Simulation summary

| Crystal | Space group | Functional | Heat of formation [eV per atom] | measured |
|---|---|---|---|---|
| Sr3Ca2Si2N6 | C2/c | r²SCAN | -1.29 | - |
| CrF5 | P21, #4 | r2SCAN+U+rVV10 | -2.28 | CrF5 (Pbcm): formation enthalpy = -1244 kJ/mol (at 298 K, from gas-phase and heterogeneous equilibria) |
| MgBaS2 | Cmcm, #63 | SOGGA | -1.73 | - |
| HgCdPCl | Pna21 | r2SCAN+rVV10 | -0.53 | - |
| NiCo6Ge2Si2 | P3m1, #156 | SevenNet-l3i5 (machine-learned potential) | -0.30 | - |
| Pd2PtAu6 | C2/m | r²SCAN | -0.02 | - |
| Zn3Pt2Nd | P6/mmm, #191 | r²SCAN | -0.77 | - |
| sillenite Bi12GeO20 | - | HSE06 | -1.19 | - |
| Ba2BiInSe5 | Cmc21 | BEEF-vdW | -1.27 | - |
| TaNa2CsO4 | I-42m, #121 | r²SCAN | -2.43 | - |
| Al2RuO6 | P-31m | r²SCAN | -2.16 | - |
| Nb2Ta9HfC6 | P31m, #157 | r²SCAN | -0.68 | - |